DFT results

Experimentally, MnSeO4 (Pnma) has a volume of 13.39 Å³/atom (diffraction). When orthorhombic MnSeO₄ (space group Cmcm) is calculated with r2SCAN+U, the average volume per atom is 13.2 Å³/atom.

When CoRu (space group Pmma) is calculated with r2SCAN meta-GGA, the directionally averaged linear thermal expansion coefficient α_L at 1000 K is 11.3 10⁻⁶/K and the directionally averaged linear thermal expansion coefficient α_L at 1300 K is 11.5 10⁻⁶/K.

When LiLaGaNbN4 (space group P31) is calculated with r2SCAN meta-GGA, the computed Kane energy parameter of the lowest vertical band-to-band transition is 0.01 eV.

We ran r2SCAN meta-GGA on a substitutional Nb impurity at the vanadium site (Nb_V) (site 1 of 2) in orthorhombic CaV₃Sb₄ (space group Fmmm) (1 of 12 replaced) and found that its substitution energy E_sub is -0.10 eV.

When Sc4GaN5 (space group C2/m) is calculated with HSE06 hybrid DFT, the average volume per atom is 10.9 Å³/atom.

We ran r2SCAN meta-GGA on La3PtGe3 (space group C2/m) and found that its lanthanum 5d occupation number per atom is 2.1, its barycentre of the filled part of the La 5d band referenced to the Fermi energy is -2.26 eV, its lanthanum 4f occupation number per atom is 0.2, its barycentre of the filled part of the La 4f band referenced to the Fermi energy is -1.79 eV, its platinum 5d occupation number per atom is 8.9 and its barycentre of the filled part of the Pt 5d band referenced to the Fermi energy is -3.55 eV.

When CsRb2Au3P2 (space group R-3m) is calculated with DFT (PBEsol) (remark: doubtful), the mean electronic dielectric constant ε_∞ is 7.833 and the static refractive index n(0) averaged over directions is 2.799.

We ran r2SCAN meta-GGA on tetragonal Ni₁₅AlSb₄ (space group P4/mmm) and found that its average volume per atom is 12.2 Å³/atom.

When monoclinic C₁₆H₈Br₂O₄ (space group C2/c) is calculated with r2SCAN+rVV10, the average Bader volume of C is 10.1 Å³, the average Bader volume of H is 6.0 Å³, the average Bader volume of O is 14.8 Å³ and the average Bader volume of Br is 34.9 Å³.

When AsTeSe (space group C2/m) is calculated with r2SCAN + SOC (remark: The undoped crystal's own electrons and holes change the coefficient by 10 μV/K or more up to 10¹⁹ per cm³ at 600 K and up to 10¹⁹ at 900 K, and the second set's often at heavier doping and lower temperature too. Those values hang on the gap, and on giving electrons and holes the same relaxation time. r2SCAN usually makes a gap too narrow. HSE06 gives these bands a gap of 0.43 eV), the Seebeck coefficient along the most conductive principal axis at 300 K without doping is 209 μV/K, the Seebeck coefficient along the most conductive principal axis at 600 K without doping is 205 μV/K, the Seebeck coefficient along the most conductive principal axis at 900 K without doping is 175 μV/K, the Seebeck coefficient S of the undoped material at 300 K along the axis of second-highest conductivity is 144 μV/K, the Seebeck coefficient S of the undoped material at 600 K along the axis of second-highest conductivity is 94 μV/K and the Seebeck coefficient S of the undoped material at 900 K along the axis of second-highest conductivity is 116 μV/K.

When LaRh₂ (110) (Fd3̄m)/AlNbO₄ (110) (C2/m) is calculated with r2SCAN+rVV10, the d_min (film–substrate) is 2.16 Å and the interfacial dipole is -0.650 eV.

We ran r2SCAN meta-GGA on rhombohedral CdZnSeS (space group R3m) and found that its aa component of the lattice thermal conductivity tensor at 300 K (BTE with r2SCAN force constants) is 5.41 W m-1 K-1, its lattice contribution to the thermal conductivity along b at 300 K (Boltzmann transport, r2SCAN meta-GGA) is 5.41 W m-1 K-1, its lattice contribution to the c-axis thermal conductivity at 300 K from Boltzmann transport theory at the r2SCAN level is 5.76 W m-1 K-1, its MFP below which phonons contribute 50% of κ_lat at 300 K (r²SCAN, BTE) is 113.9 nm, its κ_L (avg., isotopically pure, 300 K, r2SCAN-BTE) is 5.62 W m-1 K-1 and its r2SCAN four-phonon scattering fraction for heat-carrying modes at 300 K is 23 %.